First-principles data

At the r²SCAN level, Ga2Cu5Ti (P4/mmm, no. 123) shows an average imaginary part of the interband relative permittivity (800–2500 nm) of 29.
According to r2SCAN+U, the CrFeF5 (1-13) surface (P-1, no. 2) (F termination above FeCrF3) has a surface energy γ of 0.65 J m⁻².
At the PBE+D3, Reuss's bound, as under hydrostatic pressure level, magnesite (magnesium carbonate) (R-3c, no. 167) shows a bulk modulus of 104 GPa. Measurements on it find a bulk modulus of 107 GPa (calcite structure, powder, 300 K, high-pressure energy-dispersive XRD).
According to r²SCAN, the hexagonal NiMg2 (0001) surface (P6222, no. 180) (no spin) has an electron work function of 3.45 eV.
At the r²SCAN level, the (010) surface of AuV2S4 (Imm2) (ending in half a plane of Au over 2 S) shows a surface energy γ of 0.80 J m⁻².
According to r²SCAN, manganese (R-3m, no. 166) (-2% biaxial strain in the (0001) plane) has a lowest Γ-point phonon frequency excluding acoustic modes (imaginary reported as negative) of 132.2 1/cm.
At the r2SCAN+rVV10 level, USc2Cs2Te6 (C2/m, no. 12) shows a Sc quadrupolar coupling constant CQ (absolute value) of 1.79 MHz and a highest Sc NQR frequency of 0.381 MHz.
At the r2SCAN+rVV10 with HSE06 band edges level, cubic CuCl(110) on a tetragonal AgLaOS(001) substrate shows a valence band offset Ev(film) − Ev(substrate) of -0.635 eV and a conduction band offset Ec(film) − Ec(substrate) of -0.665 eV.